Computed values

When orthorhombic Cu2GeS3 in Cmc21 is calculated with HSE06 hybrid DFT, the calculated direct gap E_g^dir is 1.50 eV and the calculated band-gap energy (incl. SOC) is 1.47 eV. Measurements on Cu2GeS3 (Cc) find a band gap of 1.59 eV (exciton photoluminescence) and a band gap of 1.65 eV (powder, 295 K, quantum-efficiency edge).

We ran HSE06 hybrid DFT on tetragonal Cs-Sn compound CsSn in I41/acd and found that its calculated direct gap E_g^dir is 1.14 eV, its calculated band-gap energy (incl. SOC) is 1.13 eV and its calculated spin-orbit-corrected direct band-gap energy is 1.13 eV.

When monoclinic TiYO3F in C2/m is calculated with HSE06 hybrid DFT, the calculated direct gap E_g^dir is 5.34 eV and the calculated band-gap energy (incl. SOC) is 5.27 eV.

When trigonal NiBaIO6 in P312 is calculated with HSE06 hybrid DFT, the calculated direct gap E_g^dir is 2.32 eV and the calculated band-gap energy (incl. SOC) is 2.18 eV.

We ran r²SCAN0 on monoclinic WO3 in P21/c and found that its calculated direct gap E_g^dir is 4.03 eV. When it is measured, the smallest direct gap is 3.5 eV (direct optical gap, photoelectrochemical).

When monoclinic sodium titanium selenide (Na2TiSe3) in C2/m is calculated with HSE06 hybrid DFT, the calculated direct gap E_g^dir is 1.80 eV and the calculated band-gap energy (incl. SOC) is 1.50 eV.

We ran r²SCAN+rVV10 on monoclinic rubidium samarium actinium telluride (Rb3Sm2AcTe6) in C2/m (remark: 4f levels left out) and found that its calculated direct gap E_g^dir is 2.20 eV, its calculated band-gap energy (incl. SOC) is 1.48 eV and its calculated spin-orbit-corrected direct band-gap energy is 2.07 eV.

When cubic Cs2NiFeC6N6 in Fm-3m is calculated with HSE06 hybrid DFT, the calculated direct gap E_g^dir is 5.30 eV.

When monoclinic potassium strontium plutonium oxide (K3Sr2PuO6) in C2/m is calculated with r2SCAN meta-GGA, the calculated direct gap E_g^dir is 1.38 eV and the calculated band-gap energy (incl. SOC) is 1.33 eV.

We ran HSE06 hybrid DFT on hexagonal YHBrCl in P-6m2 and found that its calculated direct gap E_g^dir is 4.90 eV and its calculated band-gap energy (incl. SOC) is 4.86 eV.

We ran r2SCAN meta-GGA on tetragonal NbNaKOF5 in P4/nmm and found that its calculated direct gap E_g^dir is 5.11 eV.

We ran HSE06 hybrid DFT on triclinic potassium sodium niobium bromide (KNa2NbBr8) in P-1 and found that its calculated direct gap E_g^dir is 1.63 eV and its calculated band-gap energy (incl. SOC) is 1.56 eV.

When triclinic C11H18O4 in P-1 is calculated with HSE06 hybrid DFT, the calculated direct gap E_g^dir is 6.60 eV and the calculated band-gap energy (incl. SOC) is 6.60 eV.

When monoclinic TaC10N2H10Cl4 in C2/m is calculated with r²SCAN+rVV10, the calculated direct gap E_g^dir is 0.68 eV and the calculated band-gap energy (incl. SOC) is 0.58 eV.

When C6H5NO5S in P-1 is calculated with r²SCAN+rVV10, the calculated direct gap E_g^dir is 3.61 eV.

When rhombohedral rubidium neptunium iodide (Rb2NpI6) in R-3 is calculated with HSE06 hybrid DFT, the calculated direct gap E_g^dir is 2.28 eV.

We ran HSE06+D3 on monoclinic InZnAsTe in Cc and found that its calculated direct gap E_g^dir is 1.37 eV, its calculated band-gap energy (incl. SOC) is 1.18 eV, its ρ is 5.79 g/cc and its decomposition energy ΔE_d (compound minus competing phases) is 35 meV per atom.

When C6H5N3O4 in P-1 is calculated with HSE06 hybrid DFT, the calculated direct gap E_g^dir is 3.26 eV and the calculated band-gap energy (incl. SOC) is 3.25 eV.

When monoclinic sodium promethium yttrium sulfide (Na2PmYS4) in P2/m is calculated with r2SCAN meta-GGA (remark: 4f levels left out), the calculated direct gap E_g^dir is 2.60 eV.

When orthorhombic Ca-Sn compound Ca5Sn2 in Cccm is calculated with HSE06 hybrid DFT, the calculated direct gap E_g^dir is 0.47 eV, the calculated band-gap energy (incl. SOC) is 0.08 eV and the calculated spin-orbit-corrected direct band-gap energy is 0.48 eV.

When LiBiGe2O6 in C2/c is calculated with HSE06 hybrid DFT, the calculated direct gap E_g^dir is 4.26 eV, the calculated band-gap energy (incl. SOC) is 3.72 eV and the calculated spin-orbit-corrected direct band-gap energy is 3.88 eV.

When PbCdTeO6 in P312 is calculated with r²SCANh, the calculated direct gap E_g^dir is 2.45 eV, the ρ is 7.52 g/cc and the decomposition energy ΔE_d (compound minus competing phases) is 32 meV per atom.

We ran GW (G₀W₀@r²SCAN) on tetragonal BeMgSi2P4 in I-4 and found that its calculated direct gap E_g^dir is 2.23 eV, its spectral weight of the quasiparticle peak at the VBM is 0.77 and its quasi-particle pole strength at the conduction band bottom is 0.80.

When hexagonal Nd3LiSiS7 in P63 is calculated with r2SCAN meta-GGA (remark: 4f levels left out), the calculated direct gap E_g^dir is 2.33 eV.